r2SCAN+rVV10 shifted to the HSE06 gap predicts that C2H12BI3N2 (space group No. 11) has a refractive index nc at 589 nm of 3.22, a refractive index along a* (λ = 589 nm) of 1.73 and a refractive index n along [010] at λ = 589 nm of 1.77.

r2SCAN+rVV10 predicts that tetradymite Bi2Te2S (T/K = 600) has a median mean free path of heat carriers of 18 nm, a median group velocity vg of the heat carriers of 1.4 km/s and a median lifetime of heat-carrying phonons of 13 ps.

r2SCAN+rVV10 gives Ba2HI2F (space group No. 115) (T/K = 300) a phononic part of the thermal conductivity for heat flow along the crystallographic a axis of 2.6 W/m-K, a κL,b of 2.6 W/m-K and a lattice thermal conductivity along the c axis of 1.5 W/m-K.

r²SCAN predicts that CaLa3Ge2 (space group Pmc21) has a Js of 0.18 T and a spin polarisation P(EF) of 73 %.

r²SCAN gives NaErPO4F (space group No. 12) (remark: 4f levels left out) an energy above the convex hull of 2 meV per atom and a ρ of 5.38 g/cc.

r²SCAN predicts that Au2PtNi (space group No. 99) has a bare plasma frequency ωpl of 4.50 eV, an rms Fermi velocity ⟨v_F²⟩^(1/2) of 4.20 ×10⁵ m/s, a product of resistivity and mean free path of 11.9 ×10⁻¹⁶ Ω m², a min. plasma freq. of 3.39 eV, a maximum Drude plasma frequency of 4.97 eV and a ρ × λ (best axis) of 9.55 ×10⁻¹⁶ Ω m².

r²SCAN predicts that L21 Rh2MnSb has a lowest optical-branch frequency at the BZ center (negative for an imaginary mode) of 141.3 1/cm.

HSE06 with spin–orbit coupling gives electron transport in CdHg2Te2Se (space group No. 36) a Seebeck coefficient S at T = 600 K and doping concentration 1e+18 cm⁻³ of -171 μV/K and a Seebeck coefficient S at T = 600 K and doping concentration 1e+19 cm⁻³ of -74 μV/K.

r²SCAN gives LaScSi (space group I4/mmm) a highest magnetic moment on any atom of 0.25 μB, a Js of 0.15 T, an unsigned degree of spin polarisation at EF of 61 % and a FM stabilisation energy against the most favourable competing order of 7 meV per magnetic atom.

optB88-vdW predicts that Ag on the Pt site in filled skutterudite Pt4BaGe12 (on 1 of 8 sublattice sites) has an average DOS within approximately ±0.4 eV of the Fermi level of 0.471 states/eV per atom.

r²SCAN gives MgCu2-type Ni2Y a C_abs/V of a small sphere in water (400–700 nm) of 15 μm²/μm³ and a C_abs/V of a small sphere in water (700–1350 nm) of 4.2 μm²/μm³.

r²SCAN predicts that LiK2AgO2 (space group I4/mmm) has an enthalpy of formation of -1.19 eV per atom.

HSE06 predicts that the (100) surface of Sr5In2P6 (space group Pbam) (ending in Sr over P and P, from the bulk band edges) has a surface ionization energy of 3.96 eV.

r²SCAN gives InAuPtSr (space group No. 160) a density of states at the Fermi level with spin-orbit coupling of 0.44 per eV per atom.

r2SCAN shifted to the HSE06 gap predicts that TaLaN3 (space group No. 12) has a n(0) of 2.67, an ion-clamped dielectric constant of 7.14, a refractive index at a wavelength of 589 nm of 2.90, a zero-frequency electronic birefringence Δn(0) of 0.313, an optical birefringence at 589 nm of 0.495 and an absorption threshold for vertical transitions at α = 1 μm⁻¹ of 2.76 eV.

BLYP gives a neutral Sr monovacancy in TaSr3NaO6 (space group No. 167) (44-atom supercell, elemental reference states) (remark: doubtful: it includes the strain energy of another functional's geometry) an E_f of 8.26 eV.

r²SCAN predicts that Zn2PdSr2 (space group No. 12) has an avg. Bader vol. (Sr) of 22.1 Å3, an avg. Bader vol. (Pd) of 29.2 Å3 and an avg. Bader vol. (Zn) of 28.6 Å3.

r²SCAN gives Fe3RhAs8 (space group P2/m) a net magnetization of 0.03 μB/atom.

r2SCAN+D3(BJ) gives AlPS4 (space group No. 82) an atomic volume of 21.9 Å3/atom. Experiment gives AlPS4 (P222) a volume of 23.99 Å³/atom (diffraction).

HSE06 gives HgZn2Te3 (space group Cc) a theoretical lowest direct bandgap of 1.33 eV, a ρ of 6.39 g/cc and an E_hull (compound itself excluded from the hull) of 5 meV per atom.

r²SCAN predicts that zircon-type ScPO4(100) surface (space group No. 141) has a surface energy of 0.75 J/m2.

PET-OMat-S (machine-learned potential) gives anti-CdI2-type Ti2O (space group P-3m1) (+1.5% shear strain between [11-20] and [1-100]) a lowest optical-branch frequency at the BZ center (negative for an imaginary mode) of 145.7 1/cm.

HSE06 gives ZnAu3Sc2Mg2 (space group No. 115) an atomic volume of 18.4 Å3/atom.

r²SCAN predicts that Co2BaSi (space group No. 59) has a cell length a of 4.091 Å, a cell parameter along the b axis of 6.788 Å, a ρ of 5.644 g/cc and an average nearest-neighbour interatomic distance of 2.529 Å.